DFT results

Compound & Space group & Functional & Remark & E_form [eV/atom] & measured \\
\hline
Cd2As2O7 (cadmium pyroarsenate) & C2/c & MS-PBEl & doubtful: it includes the strain energy of another functional's geometry & -1.16 & - \\
Ir5LaSi2 & Immm & r²SCAN & - & -0.73 & - \\
RhSi2Zn & P4/nmm & SevenNet-l3i5 (machine-learned potential) & - & -0.36 & - \\
Ba2BiNbO6 & C2/m & MACE-MPA-0 (machine-learned potential) & - & -2.59 & - \\
GeIn2O6Sr & P2_1/c & r²SCAN & - & -2.12 & - \\
Ba4AlInSn2Sb2 & Pm & PET-OMAD-S (machine-learned potential) & - & -0.72 & - \\
In2N4SiZn & Pmn2_1 & r²SCAN & - & -0.50 & - \\
Hf3Ti2Co2Pd13 & P4/mmm & r²SCAN & - & -0.68 & - \\
orthorhombic perovskite sodium manganese trifluoride & - & rVV10 & - & -2.63 & - \\
Pd2TiZr & P4/mmm & DFT-LDA & doubtful: it includes the strain energy of another functional's geometry & -0.58 & - \\
Ta4NiP & P4/mcc & MACE-MPA-0 (machine-learned potential) & - & -0.45 & - \\
Al2Fe & Fmmm & r²SCAN & doubtful & -0.20 & Al2Fe (P-1): formation enthalpy = -18.9 kcal/mol, or -0.273 eV/atom (298 K) \\
RbSe6Si2Tl3 & P1 & GGA-PBEsol & - & -0.57 & - \\
Na3As & P63cm & r²SCAN & - & -0.55 & formation enthalpy = -200 kJ/mol (powder, experimental enthalpy quoted from thermochemical tables) \\
ZrRuAs & Pnma & r²SCAN & - & -0.95 & - \\
FrCsAgInCl6 & F-43m & GGA-PBEsol & - & -1.42 & - \\
MgPRb & P4/nmm & r²SCAN & - & -0.78 & - \\
MnSn4Ti & P6_222 & r²SCAN & - & -0.11 & - \\
Mo3Ta & Fm-3m & GGA-PBEsol & - & -0.12 & - \\
ScPS4 & P-1 & r2SCAN+D3(BJ)-ATM & - & -1.18 & - \\
TaW5Nb & Fmm2 & r2SCAN+rVV10 & doubtful: it includes the strain energy of another functional's geometry & -0.05 & - \\
BaO4Sn3 & P-62c & r²SCAN & - & -1.86 & - \\
Hg5S12Zn7 & P2_1 & r2SCANh & - & -0.69 & - \\
Cl6FeTl3 & Cmc2_1 & r2SCAN+U+rVV10 & - & -1.09 & - \\
AuNb2W & Cmmm & r²SCAN & - & -0.09 & - \\
Cu2PdTi & Pmmn & r²SCAN & - & -0.31 & - \\
N3NbTaTi & Amm2 & RPA@r2SCAN & doubtful: it includes the strain energy of another functional's geometry & -1.28 & - \\
CTe2 & P42/mnm & rVV10 & - & 1.11 & - \\
CaNiSb & Pnma & r²SCAN & - & -0.73 & - \\
LuPd4 & I4/m & r2SCAN+rVV10 & - & -0.70 & - \\
Mn5RuV4 & P4/mmm & r²SCAN & - & -0.19 & - \\
Br4Cl2Cs2Zr & C2/m & r2SCAN+rVV10 & - & -2.07 & - \\